Computed values

| crystal | space group | case | expt. | functional | result |
|---|---|---|---|---|---|
| Pb3BiV3O12 | Cc | - | - | revPBE | unit cell dimension a 11.192 Å; b lattice parameter 15.854 Å; lattice parameter c 9.658 Å; lattice parameter β 125.38 ° |
| T2-MgAl$_2$C$_2$ | - | - | a = 3.377, c = 5.817 Å (298 K, diffraction) | r²SCAN | unit cell dimension a 3.369 Å; lattice parameter c 5.772 Å; volumetric mass density 2.993 g/cm³; average nearest-neighbour interatomic distance 2.099 Å |
| cubic NaBa$_4$Ta$_3$O$_{12}$ | Im$\bar{3}$m | - | - | HSE06 | unit cell dimension a 8.276 Å; volumetric mass density 7.658 g/cm³; average nearest-neighbour interatomic distance 2.168 Å; shortest center-to-vertex distance in the O coordination polyhedron 1.888 Å; maximum distance from O to its first-shell neighbors 2.069 Å |
| Zr3Pd4In2 | P-3m1 | at 6 GPa | - | r²SCAN | unit cell dimension a 4.588 Å; lattice parameter c 8.698 Å; volumetric mass density 9.728 g/cm³; average nearest-neighbour interatomic distance 2.732 Å; shortest center-to-vertex distance in the Zr coordination polyhedron 2.740 Å; maximum distance from Zr to its first-shell neighbors 3.380 Å |
| MoP | P-6m2 | -1% biaxial strain in the (11-20) plane | unstrained MoP (P-6m2): density = 7.34 g/cm³; unstrained MoP (WC type, P-6m2): a = 3.23, c = 3.2 Å | r²SCAN | unit cell dimension a 3.219 Å; lattice parameter c 3.147 Å; volumetric mass density 7.398 g/cm³; average nearest-neighbour interatomic distance 2.436 Å; shortest center-to-vertex distance in the P coordination polyhedron 2.436 Å; maximum distance from P to its first-shell neighbors 2.444 Å |
| Zr$_2$C | - | (001) thin film, about 9 Å thick | - | PBEsol | unit cell dimension a 6.598 Å; average nearest-neighbour interatomic distance 2.249 Å; distance between the outermost atomic planes 7.040 Å |
| triclinic Sn$_2$BiSbTe$_5$ | P1 | - | - | r²SCAN | unit cell dimension a 6.296 Å; b lattice parameter 7.702 Å; lattice parameter c 7.707 Å; volumetric mass density 6.367 g/cm³; average nearest-neighbour interatomic distance 2.983 Å |
| rhombohedral HfZr$_2$S$_3$Se$_3$ | R3 | -1% uniaxial strain along [11-20] | - | r2SCAN+D3(BJ) | unit cell dimension a 6.423 Å; lattice parameter c 18.09 Å; volumetric mass density 5.383 g/cm³; average nearest-neighbour interatomic distance 2.579 Å; shortest center-to-vertex distance in the Se coordination polyhedron 2.656 Å; maximum distance from Se to its first-shell neighbors 2.692 Å |
| monoclinic NiPS$_3$ | C2/m | +1% uniaxial strain along [100] | NiPS3 (monoclinic layered, C2/m): a = 5.811, b = 10.089, c = 6.628 Å (on the paper's own axes) | r2SCAN+rVV10 | unit cell dimension a 5.857 Å; b lattice parameter 10.02 Å; lattice parameter c 6.624 Å; volumetric mass density 3.325 g/cm³; average nearest-neighbour interatomic distance 2.114 Å; shortest center-to-vertex distance in the Ni coordination polyhedron 2.442 Å |
| monoclinic Pt$_8$Bi | C2/m | - | - | PBEsol | unit cell dimension a 9.366 Å; b lattice parameter 8.494 Å; lattice parameter c 3.995 Å; volumetric mass density 20.42 g/cm³; average nearest-neighbour interatomic distance 2.774 Å; average nearest-neighbor distance around Bi (CN = 12) 2.861 Å |
| Tl2TeBr6 | P4/mnc | - | a = 7.468, c = 10.682 Å (diffraction) | MS2 | unit cell dimension a 7.394 Å; lattice parameter c 11.093 Å |
| tetragonal AgCd$_2$GaSe$_4$ | I$\bar{4}$2m | - | AgCd2GaSe4 (orthorhombic wurtzite superstructure): density = 5.763 g/cm³ (calculated from lattice parameters) | HSE06 | unit cell dimension a 6.094 Å; lattice parameter c 11.65 Å; volumetric mass density 5.511 g/cm³; average nearest-neighbour interatomic distance 2.515 Å; shortest interatomic contact 2.424 Å |